DFT results

At the r2SCAN+rVV10 with HSE06 band edges level, an AlP (110)/GdGaO<sub>3</sub> (001) junction (remark: 4f levels left out) shows a valence band offset (AlP relative to GdGaO<sub>3</sub>) of 2.46 eV and a conduction band offset (AlP relative to GdGaO<sub>3</sub>) of -1.10 eV.
At the r²SCAN level, Hg2Pt3SnS6 (P-3m1) shows a ΔH<sub>f</sub> of -0.48 eV/atom.
At the r²SCAN level, cubic LiBa<sub>4</sub>Bi<sub>3</sub>O<sub>12</sub> (Im-3m, no. 229) shows an atomic volume of 15.4 Å³/atom.
At the r2SCAN with HSE06 band edges level, a tin-for-indium substitution (Sn<sub>In</sub>) in tetragonal CuMg<sub>2</sub>InS<sub>4</sub> (I-42m, no. 121) shows a ZPL position for hole capture by a center of charge 0 of 1.65 eV, a reorganization energy for hole capture by the q = 0 defect of 0.54 eV, an avg. phonon energy (h⁺ capture at q = 0) of 29 meV, a S (Huang–Rhys, lower bound) for h⁺ capture at q = 0 of 18.4, a classical activation barrier to radiationless hole capture at a centre of charge 0 of 0.58 eV and a PL band maximum ħω_max for radiative capture of a VBM hole in charge state 0 of 1.12 eV.
At the r²SCAN level, HfSnO4 (Cmmm) shows a max. AOFM for longitudinal acoustic waves of 1.14 10⁻¹⁵ s³/kg, a highest value of the Brillouin figure n⁷p²/(ρv) of 43.7 10⁻⁹ m² s/kg, a pressure derivative of the average refractive index (dn/dP) of -1.86 10⁻³ per GPa and a stress-optical constant C<sub>max</sub> of 9.20 per TPa.
According to r²SCAN, tetragonal Y<sub>2</sub>NpO<sub>6</sub> (P4<sub>2</sub>/mnm, no. 136) has a ΔE to next VB (same spin) of 0.00 eV and an energy distance to the opposite-spin VBM of 0.64 eV.
At the DD-r2SCANH level, KCrS2O8 (P-3) shows a net magnetic moment μ of 0.25 Bohr magnetons per atom. Experiment gives it a saturation moment per atom of 0.25 μB (powder, 1.8 K, magnetisation against field).
According to r2SCAN+D3(BJ), a neutral interstitial hydrogen atom (H<sub>i</sub>) in tetragonal Sr<sub>2</sub>AgSn<sub>5</sub> (I4mm, no. 107) (32-atom cell, from the pure elements) (remark: doubtful: it includes the strain energy of another functional's geometry) has an energy of formation of 0.03 eV.
At the r2SCAN+rVV10 level, monoclinic K<sub>2</sub>CePa<sub>2</sub>Se<sub>6</sub> (C2/m, no. 12) shows an absolute value of the spin moment μ<sub>S</sub> at the Ce site (SOC included) of 1.10 μB, an absolute value of the spin moment μ<sub>S</sub> at the Pa site (SOC included) of 1.09 μB and a total spin mag. moment incl. SO coupling of 3.83 μB per formula unit.
According to r²SCAN, orthorhombic AgIn (Pmmn, no. 59) has a wavelength of the dip in reflectivity of 680 nm and a R<sub>min</sub> at the reflectivity dip of 78 %.
At the r²SCAN level, monoclinic LaNiZn (C2/m, no. 12) shows a lightness (L*) of 78, a colour parameter a* of 5, a b* coordinate in CIELAB colour space of 2 and a C* of 5.
According to HSE, orthorhombic Sr<sub>2</sub>YInS<sub>5</sub> (Cmc2<sub>1</sub>, no. 36) has a high-frequency dielectric constant of 5.30, a refractive index (RI) of 2.30, a refractive index anisotropy (Δn) of 0.036, an electronic zero-frequency reflectivity R(0) of 0.155 and a clamped-ion polarisability of 31.0 Å³ per formula unit.
At the r2SCAN+rVV10 level, tetragonal Ba<sub>2</sub>Ag<sub>4</sub>SnSb<sub>3</sub> (P-4m2, no. 115) shows an atomic volume of 26.6 Å³/atom.
According to r²SCAN, tetragonal ordered Sr<sub>0.25</sub>Ca<sub>0.75</sub>Pd (P4/mmm, no. 123) has a 11 component of the elastic stiffness tensor in Voigt notation of 86.8 GPa, a 12 component of the elastic stiffness tensor in Voigt notation of 37.6 GPa, a 13 component of the elastic stiffness tensor in Voigt notation of 46.1 GPa, a 33 component of the elastic stiffness tensor in Voigt notation of 80.1 GPa, a 44 component of the elastic stiffness tensor in Voigt notation of 22.9 GPa and a 66 component of the elastic stiffness tensor in Voigt notation of 19.4 GPa.
According to r²SCAN, tetragonal Zr<sub>5</sub>Ru<sub>4</sub>Ir (P4/mmm, no. 123) has a reflectivity at 450 nm of 47 %, a reflectivity at 550 nm of 47 %, a reflectivity at 633 nm of 52 % and a reflectivity at 650 nm of 53 %.
At the r²SCAN level, half-Heusler ZrPtSn shows an ω<sub>max</sub> of 228 cm^-1, a maximum ω<sub>LO</sub>(Γ) of 206 cm^-1, an arithmetic mean of the phonon frequencies of 150 cm^-1, a Debye temperature from the mean phonon frequency of 288 K, a widest gap in the phonon density of states of 12 cm^-1 and an energy of zero-point lattice vibrations of 27.9 meV atom⁻¹.